Computed values

BaHg2Tl2 (#136) by DFT-r2SCAN => atomic volume 30 Å³/atom; vs experiment: volume 28.95 Å³/atom (293 K, diffraction)
Li2MnCr2Ti2(PO4)6 (P-1) by r2SCAN+U => atomic volume 12 Å³/atom
NbW2Al (#71) by DFT-PBEsol => atomic volume 16 Å³/atom
Sr2NiPd4Sb3 (#115) by DFT-r2SCAN => atomic volume 22 Å³/atom
SnClF (Pnma) by HSE06+D3 => atomic volume 22 Å³/atom; vs experiment: volume 22.59 Å³/atom (diffraction)
CrTeSe4 (P2/m) by r2SCAN+rVV10 => atomic volume 24 Å³/atom
SrLaAu2P2 (#164), ε_[11-20] = -3.6%, uniaxial by DFT-r2SCAN => atomic volume 23 Å³/atom
TlAgZn2Cl6 (#15) by r2SCAN+rVV10 => atomic volume 27 Å³/atom
FeAsP (#10) by SCAN+rVV10 => atomic volume 13 Å³/atom
Mg2Ga2Se4S (#164) by r2SCAN+rVV10 => atomic volume 22 Å³/atom
Au2MoO4 (#227) by SevenNet-l3i5 (machine-learned potential) => atomic volume 15 Å³/atom
BaBi2Al2O7 (#155) by DFT-r2SCAN => atomic volume 18 Å³/atom
RbKRhF6 (#156) by DFT-r2SCAN => atomic volume 15 Å³/atom
Ca3Pd5Al2 (#127) by DFT-r2SCAN => atomic volume 19 Å³/atom
PdZnAl4 (#141) by DFT-r2SCAN => atomic volume 17 Å³/atom
NaPuSn2Te4 (#10) by r2SCAN+rVV10 => atomic volume 32 Å³/atom
C16H38I2N4O2 (#2) by r2SCAN+rVV10 => atomic volume 9 Å³/atom
Ca2MnNi3As4 (P-4m2) by DFT-r2SCAN => atomic volume 17 Å³/atom
CdAlSiAs3 (#9) by DFT-r2SCAN => atomic volume 24 Å³/atom
ScRhIr2Au2 (#12) by DFT-r2SCAN => atomic volume 16 Å³/atom
ErRhIn (#189) by DFT-r2SCAN => atomic volume 21 Å³/atom; vs experiment: volume 20.59 Å³/atom (diffraction)
Pt2As (#12) by DFT-r2SCAN => atomic volume 17 Å³/atom
MgCdS2 (#8) by vdW-DF-cx => atomic volume 24 Å³/atom
Na2Mg2Fe2(SO4)3(SeO4)3 (#146) by r2SCAN+U => atomic volume 13 Å³/atom
Ta2IrCo3 (#166) by DFT-HSE06 (remark: doubtful: the cells may be in different spin or electronic states, so their differences needn't come from the stated change) => atomic volume 14 Å³/atom
hexagonal Laves phase CaMg2 by vdW-DF-cx => atomic volume 28 Å³/atom; vs experiment: volume 28.74 Å³/atom (293 K, diffraction)
Bi2Ge2S5 (#62) by DFT-r2SCAN => atomic volume 24 Å³/atom
LiBaCoF6 (P21/c) by r2SCAN+U => atomic volume 13 Å³/atom; vs experiment: volume 13.24 Å³/atom (diffraction)
K2ZnBr3Cl (#11) by r2SCAN+rVV10 => atomic volume 31 Å³/atom
Ta5C3N (#8) by DFT-r2SCAN => atomic volume 12 Å³/atom
Tl2MgNiGaAl9F36 (#2) by DFT-r2SCAN => atomic volume 12 Å³/atom
Au3GaAlSb5 (#160) by PET-OMAD-S (machine-learned potential) => atomic volume 29 Å³/atom